* silver pyrosulfate in P-1: DFT-r2SCAN electron Frohlich coupling 3.42, electron polaron binding 119 meV, electron polaron mass 1.1 m_e, hole Frohlich coupling 11.8, mean longitudinal polar phonon 33 meV
* WRuAl2 in Ama2: PBEsol+DMFT largest lasting moment of a d shell in the paramagnet 0.057 μB, largest instantaneous moment of a d shell 1.505 μB, mass enhancement of the quasiparticles 1.060
* Li5HF4 in R-3m: DFT-PBEsol volume 8.0 Å³ per atom
* C9H6FeO8 in P-1: r2SCAN+rVV10 electron mass (at 16° from [011]) 27 m_e, electron mass (at 16° from [1−10]) 50 m_e
* C2N2H5Cl in Cmc21, sheet, 2-layer slab: HSE06+D3 calculated band gap 5.71 eV
* bilayer with Mo0.5W0.5Te2 on top of ZrSeS: r2SCAN+rVV10 (remark: unreliable, as it has next to no gap) binding energy 15.53 meV/Å², spacing 3.579 Å, interface dipole -0.187 eV
* Ni3Ga7 in Im-3m: HSE06 + SOC undoped carriers of each sign (300 K) 3e+21 per cm³, undoped carriers of each sign (600 K) 3e+21 per cm³, undoped carriers of each sign (900 K) 3.1e+21 per cm³
* Pb2TiO4 in Pmn21, no spin: r2SCANh calculated band gap 3.66 eV
* HfB2 (0001)/InSe (0001) [P63/mmc] junction: r2SCAN+rVV10 (remark: this method failed a lab check: work of separation) work of separation 2.17 J/m²
* Sn3S2SeTe3 in R3: r2SCAN+rVV10 lowest optical phonon at the zone centre (negative if imaginary) 55.30 cm⁻¹
* Ga8C in P21/m: DFT-r2SCAN net moment 0.00 μB per atom
* Cs2CdSn3Se8 in P212121: DFT-r2SCAN volume 35.5 Å³ per atom [measured: volume = 33.44 Å³/atom (293 K, diffraction)]
* potassium uranate in Cmmm: DFT-r2SCAN static permittivity 7.0
* MnPdCu4 in C2/m: r2SCAN + SOC spin magnetisation 0.69 T
* In5AlAs6 in P-1, neutral indium on the aluminum site (In(Al)), relative to the pure elements, supercell of 48 atoms: DFT-PBEsol defect formation energy 0.24 eV
* Li12As2BiP in Imm2, -3.6% uniaxial strain along [010], other dimensions held: r2SCAN+D4 (remark: doubtful) hole mass (harmonic mean over directions) 0.448 m_e